{"formula": "Be3WN4", "sg": "P63mc, no. 186", "xc": "r²SCAN+rVV10", "shear modulus [GPa]": 117, "Young's modulus (Y) [GPa]": 293}
{"formula": "Ca4Ti3SnSi4O20", "sg": "P-1, no. 2", "xc": "DFT-r2SCAN", "volume [Å³ per atom]": 11.7}
{"formula": "Ru3Ir2Ni (11-20) surface", "sg": "P3m1, no. 156", "case": "5.4-Å-thick slab", "xc": "DFT-r2SCAN", "average DOS within approximately ±0.2 eV of the Fermi level [states/eV per atom]": 1.555}
{"formula": "tin diselenide", "sg": "Fdd2, no. 43", "xc": "DFT-HSE06", "calculated band gap [eV]": 2.40, "observed": "SnSe2 (1T layered hexagonal (trigonal), P-3m1): band gap = 1.0 eV (optical absorption)"}
{"formula": "TbCrTeO6 (10-10) surface", "sg": "P-31c, no. 163", "case": "Cr (out of CrTe) termination above a half-occupied layer of O, a half-occupied layer of O, Te (out of CrTe) and Tb2O4", "xc": "r²SCAN+U", "outward relaxation of surface Cr atoms relative to the slab center [angstrom]": -0.25}
{"formula": "In2(CN2)3", "sg": "Pnnm, no. 58", "xc": "DFT-r2SCAN", "volume [Å³ per atom]": 13.7}
{"formula": "La3BiSe2", "sg": "P-3m1, no. 164", "case": "Te atom occupying a Se lattice site, 1 of 8 replaced", "xc": "WC", "average DOS within approximately ±0.4 eV of the Fermi level [states/eV per atom]": 0.523}
{"formula": "Y3InO", "sg": "Ama2, no. 40", "xc": "r²SCAN+rVV10", "shear modulus [GPa]": 35.5, "Young's modulus (Y) [GPa]": 88.8, "Poisson ratio": 0.25, "crystal density [g/cm³]": 5.20, "modulus of hydrostatic compression [GPa]": 58.2, "universal anisotropy index (5G_V/G_R + K_V/K_R − 6)": 0.18}
{"formula": "BaAgP", "sg": "P213, no. 198", "xc": "r²SCAN+rVV10", "E_hull [meV atom⁻¹]": 58, "atomization energy per atom [eV per atom]": 3.81, "crystal density [g/cm³]": 5.77}
{"formula": "Ho3Mn3Ga2Si", "sg": "P-62m, no. 189", "xc": "DFT-r2SCAN", "centroid of the Ho-projected phonon DOS [cm⁻¹]": 100, "centroid of the Mn-projected phonon DOS [cm⁻¹]": 156, "centroid of the Ga-projected phonon DOS [cm⁻¹]": 156, "centroid of the Si-projected phonon DOS [cm⁻¹]": 253}
{"formula": "MgZrAl2 (211) surface", "sg": "P4/mmm, no. 123", "xc": "DFT-r2SCAN", "vacuum work function [eV]": 3.84}
{"formula": "distrontium cuprate", "sg": "Immm, no. 71", "case": "+1.2% (001) biaxial strain", "xc": "DFT-HSE06", "lowest Γ-point phonon frequency excluding acoustic modes (imaginary reported as negative) [cm⁻¹]": 115.7}
{"formula": "CaMgGa2", "sg": "Fm-3m", "case": "Mn substituting for Mg, 1 in 8", "xc": "DFT (LDA)", "remark": "doubtful: the moment doesn't fit the electron count, so bands are partly filled on this k-mesh", "total spin magnetic moment of the cell [μB]": 3.662, "maximum site-projected spin moment [μB]": 3.521}
{"formula": "yttrium carbonate (111) surface", "sg": "I213, no. 199", "case": "3 O termination above 3 O, 3 O and 3 C and, on the other side, 3 O termination above 3 O and YC3O3", "xc": "DFT-r2SCAN", "mean specific surface energy [J/m²]": 0.63, "occupied surface-state energy relative to the VBM [eV]": 1.23, "unoccupied surface-state position below the conduction band edge [eV]": 0.35, "half the trace of the mean surface stress tensor (tensile positive) [N/m]": 0.7}
{"formula": "C13H14O6", "sg": "P-1", "xc": "r²SCAN+rVV10", "electron effective mass m_n* (density of states) [m_0]": 7.3, "effective conduction band density of states (300 K) [cm⁻³]": 4.9e+20, "energy separation to the next conduction band [eV]": 0.04, "hole effective mass [m_0]": 9.0, "hole DOS mass m_dh [m_0]": 7.8, "effective DOS N_v (T = 300 K) [cm⁻³]": 5.4e+20}
{"formula": "V5S4", "sg": "I4/m, no. 87", "case": "S/V site exchange, charge: 0", "xc": "DFT-r2SCAN", "close anti-site pair energy [eV]": 5.56}
{"formula": "IrRhCdPb", "sg": "F-43m, no. 216", "xc": "DFT-HSE06", "remark": "without LO-TO splitting", "maximum zone-center phonon frequency (no LO-TO splitting) [cm⁻¹]": 163}
{"formula": "Sr6Ca2N4Se", "sg": "R3m, no. 160", "xc": "DFT-HSE06", "a [angstrom]": 7.766, "cell length c [angstrom]": 19.95, "crystal density [g/cm³]": 3.543, "mean nearest-neighbor separation [angstrom]": 2.567, "shortest bond length from Ca to its first coordination sphere [angstrom]": 2.460, "maximum first-shell bond length around calcium [angstrom]": 2.685}
{"formula": "In2ZrCl6", "sg": "P-3m1", "xc": "r²SCAN+rVV10", "reciprocal of the direction-averaged inverse hole effective mass [m_0]": 0.879}
{"formula": "CaGa4O7", "sg": "C2/c, no. 15", "case": "uniaxial strain ε = +0.8% along [100]", "xc": "DFT-HSE06", "calculated band gap [eV]": 4.44}
{"formula": "Na2LiGaAs2", "sg": "Cmce, no. 64", "xc": "DFT-r2SCAN", "4s orbital population per Ga atom (occupied states)": 1.1, "band center ε_4s − E_VBM of occupied Ga states [eV]": -6.87, "4p orbital population per Ga atom (occupied states)": 2.0, "4s orbital population per As atom (occupied states)": 1.6, "band center ε_4s − E_VBM of occupied As states [eV]": -10.10, "4p orbital population per As atom (occupied states)": 4.3}
{"formula": "ordered Sn0.6Ge0.4", "sg": "Imm2, no. 44", "case": "P = 0.5 GPa", "xc": "DFT-PBEsol", "lowest Γ-point phonon frequency excluding acoustic modes (imaginary reported as negative) [cm⁻¹]": 33.66}
{"formula": "C10H8F2O2", "sg": "P-1", "xc": "r²SCAN+rVV10", "heat of formation [eV per atom]": -0.14}
{"formula": "La5Ir2Ag2", "sg": "Cmce, no. 64", "xc": "DFT-r2SCAN", "electric field gradient (EFG) V_zz at silver nuclei [×10²¹ V/m²]": 3.79}
{"formula": "Ruddlesden–Popper Nd2Ti2O5S2", "case": "S vacancy", "xc": "r²SCAN with HSE06 band edges", "remark": "further charges may be stable; 4f levels left out", "(+2/+1) defect level above the top of the valence band [eV]": 2.02, "(+2/+1) defect level below the bottom of the conduction band [eV]": 0.01, "donor ionization energy (+1/0) [eV]": 0.00}
{"formula": "marcasite-type CuSe2(010) on a cubic BaSe(100) substrate", "xc": "r²SCAN+rVV10 with HSE06 band edges", "remark": "this method failed a lab check: a barrier's change between two metals on one substrate", "electron Schottky barrier [eV]": 2.09, "hole Schottky barrier [eV]": 0.57}
{"formula": "brownmillerite Sr2In2O5", "sg": "Ima2", "case": "+2% uniaxial strain along [001], other dimensions held", "xc": "PET-OMAD-S (machine-learned potential)", "elastic strain energy [meV atom⁻¹]": 3.101, "σ_uniaxial (tensile > 0) [GPa]": 3.186}
{"formula": "ThRhGa", "sg": "P-62m", "xc": "r²SCAN with the coupling to phonons", "linear specific heat coefficient at the r2SCAN level [mJ/(mol K²)]": 5.86}
{"formula": "TaNbCS2", "sg": "P3m1", "xc": "r²SCAN+rVV10", "electric field gradient (EFG) V_zz at tantalum nuclei [×10²¹ V/m²]": -7.27, "EFG asymmetry (Ta)": 0.00, "Ta quadrupolar coupling constant C_Q (absolute value) [MHz]": 557, "highest zero-field quadrupole resonance frequency of the Ta nuclei [MHz]": 119, "electric field gradient (EFG) V_zz at niobium nuclei [×10²¹ V/m²]": -3.18, "EFG asymmetry (Nb)": 0.00}
{"formula": "2H-SnS2", "sg": "P-3m1", "case": "Zr substituting for Sn, 1 in 9", "xc": "DFT-HSE06", "calculated largest E_g near the Fermi energy [eV]": 1.999, "calculated HOMO-LUMO energy gap ΔE_HL [eV]": 1.999, "observed": "SnS2 (P-3m1): band gap = 2.28 eV (single crystal, p-type, halogen-free vapor transport, 5% excess sulfur)"}
{"formula": "Zr3InB", "sg": "Pm-3m, no. 221", "xc": "DFT (LDA)", "average DOS within approximately ±0.2 eV of the Fermi level [states/eV per atom]": 0.618}
{"formula": "HfTa2Mn3", "sg": "P4/mmm, no. 123", "xc": "DFT-r2SCAN", "shear modulus [GPa]": 103, "Young's modulus (Y) [GPa]": 268, "Poisson ratio": 0.30, "crystal density [g/cm³]": 13.4, "modulus of hydrostatic compression [GPa]": 218, "universal anisotropy index (5G_V/G_R + K_V/K_R − 6)": 0.57}